KNi2Se2 in I4/mmm, at 4 GPa | PBEsol+DMFT | electronic heat capacity coefficient γ 16.220 mJ/(mol K²) [experiment: KNi2Se2 (I4/mmm): Sommerfeld coefficient 44 mJ/(mol K²) (with a mass enhanced only at low temperatures, from 2 to 10 K, by heat capacity, on a powder)]
Co₃Pt in Pm-3m, #221 | PBEsol+DMFT | electronic heat capacity coefficient γ 81.36 mJ/(mol K²)
ZrCo2Al in Pm-3m | PBEsol+DMFT | electronic heat capacity coefficient γ 13.428 mJ/(mol K²)
GaNbSc₂C in P4/mmm, #123 | PBEsol+DMFT | electronic heat capacity coefficient γ 8.305 mJ/(mol K²)
Sc3CoIn3Ge2 in P-62m, (10-10) surface, 6.1 Å film | PBEsol+DMFT | electronic heat capacity coefficient γ 22.437 mJ/(mol K²)
Ru₃CaB₂ in P6/mmm, #191, fixed CaCo₃B₂ cell | PBEsol+DMFT | electronic heat capacity coefficient γ 11.676 mJ/(mol K²)
Cu₂Ag₂Ni₃ in C2/m, #12 | PBEsol+DMFT | electronic heat capacity coefficient γ 31.899 mJ/(mol K²)
(10-10) Fe₃CrNb₂ surface in P6₃/mmc, #194, 4.2 Å thin film | PBEsol+DMFT | electronic heat capacity coefficient γ 51.510 mJ/(mol K²)
RuCr₄ in I4/m, #87 | PBEsol+DMFT | electronic heat capacity coefficient γ 19.075 mJ/(mol K²)
ZnNiLa₂ in Amm2, #38, under an applied pressure of 3 GPa | PBEsol+DMFT | electronic heat capacity coefficient γ 9.964 mJ/(mol K²)
(001) GaPdSc surface in Pnma, #62, 3.7 Å thin film | PBEsol+DMFT | electronic heat capacity coefficient γ 8.241 mJ/(mol K²)
Ni₂LaGeSb in P4/nmm, #129 | PBEsol+DMFT | electronic heat capacity coefficient γ 6.810 mJ/(mol K²)
FeCoGa2 in C2/m | PBEsol+DMFT | electronic heat capacity coefficient γ 13.832 mJ/(mol K²)
Ni₅Pd in P-6m2, #187 | PBEsol+DMFT | electronic heat capacity coefficient γ 171.00 mJ/(mol K²)
GaCu₂Pd₄Y in R-3m, #166 | PBEsol+DMFT | electronic heat capacity coefficient γ 8.216 mJ/(mol K²)
MoW3C4 in Cm | PBEsol+DMFT | electronic heat capacity coefficient γ 8.680 mJ/(mol K²)